## Cs2Pd2CrS4 (Cmcm)
PBE results
maximum local magnetic moment: 3.05 Bohr magnetons
Js: 0.00 T
energy gain of the FM state over the most stable alternative spin configuration: -114 meV per magnetic atom

## UO (P63/mmc)
r2SCAN results
maximum local magnetic moment: 1.92 Bohr magnetons
Js: 0.00 T
absolute DOS spin polarization at EF: 0.0 %
energy gain of the FM state over the most stable alternative spin configuration: -50 meV per magnetic atom

## YCo3 (Cmcm)
r2SCAN results
maximum local magnetic moment: 1.92 Bohr magnetons
Js: 0.80 T
absolute DOS spin polarization at EF: 49 %
energy gain of the FM state over the most stable alternative spin configuration: 50.6 meV per magnetic atom
measured: YCo3 (R-3m): ordered moment 0.8 μB (single crystal, for Co, polarised neutron diffraction), net moment 0.45 μB/atom (by vibrating-sample magnetometry, on a powder)

## NiPtO2(OH)2 (Fdd2)
r2SCAN results
maximum local magnetic moment: 1.61 Bohr magnetons
Js: 0.00 T
energy gain of the FM state over the most stable alternative spin configuration: -15 meV per magnetic atom

## Sr2CrRuO6 (P4/mmm)
r2SCAN results
maximum local magnetic moment: 2.07 Bohr magnetons
Js: 0.00 T
absolute DOS spin polarization at EF: 0.0 %

## ThUAs2 (R-3m)
r2SCAN results
remark: the magnetic order is undecided
maximum local magnetic moment: 2.39 Bohr magnetons
Js: 0.29 T
absolute DOS spin polarization at EF: 37 %
energy gain of the FM state over the most stable alternative spin configuration: 3 meV per magnetic atom

## LiUOsO6 (P-31c)
r2SCAN+U results
maximum local magnetic moment: 1.22 Bohr magnetons
Js: 0.00 T
energy gain of the FM state over the most stable alternative spin configuration: -16.9 meV per magnetic atom

## NaNiMoF6 (P321)
r2SCAN+U results
maximum local magnetic moment: 1.75 Bohr magnetons
Js: 0.10 T
energy gain of the FM state over the most stable alternative spin configuration: -8 meV per magnetic atom

## CuAuO2 (P63/mmc)
r2SCAN results
maximum local magnetic moment: 0.90 Bohr magnetons
Js: 0.42 T
absolute DOS spin polarization at EF: 6 %
energy gain of the FM state over the most stable alternative spin configuration: 6.5 meV per magnetic atom

## Fe3Cr5S12 (P3)
r2SCAN results
maximum local magnetic moment: 3.60 Bohr magnetons
Js: 0.13 T
energy gain of the FM state over the most stable alternative spin configuration: -94 meV per magnetic atom

## Ti6PbBi (Pm-3)
r2SCAN results
maximum local magnetic moment: 0.70 Bohr magnetons
Js: 0.46 T
absolute DOS spin polarization at EF: 35 %
energy gain of the FM state over the most stable alternative spin configuration: 14 meV per magnetic atom

## Mn3GaN3 (Cm)
r2SCAN results
maximum local magnetic moment: 3.50 Bohr magnetons
Js: 0.00 T
absolute DOS spin polarization at EF: 0.0 %
energy gain of the FM state over the most stable alternative spin configuration: -295 meV per magnetic atom

## Hf9Pd10 (P4/mmm)
r2SCAN results
maximum local magnetic moment: 1.10 Bohr magnetons
Js: 0.13 T
absolute DOS spin polarization at EF: 27 %
energy gain of the FM state over the most stable alternative spin configuration: 6 meV per magnetic atom

## monoclinic NaNiO2
r2SCAN+rVV10 results
remark: the magnetic order is undecided
maximum local magnetic moment: 0.83 Bohr magnetons
Js: 0.30 T
energy gain of the FM state over the most stable alternative spin configuration: 0.0 meV per magnetic atom
measured: ordered moment 1 μB (monoclinic Jahn-Teller distorted layered structure, powder, for Ni, neutron diffraction)

## Ca2MnTaO6 (P21/c)
PBE results
maximum local magnetic moment: 3.13 Bohr magnetons
Js: 0.00 T
absolute DOS spin polarization at EF: 0.0 %
energy gain of the FM state over the most stable alternative spin configuration: -7 meV per magnetic atom

## Cs2Co2O5 (R32)
r2SCAN+U results
maximum local magnetic moment: 2.79 Bohr magnetons
Js: 0.00 T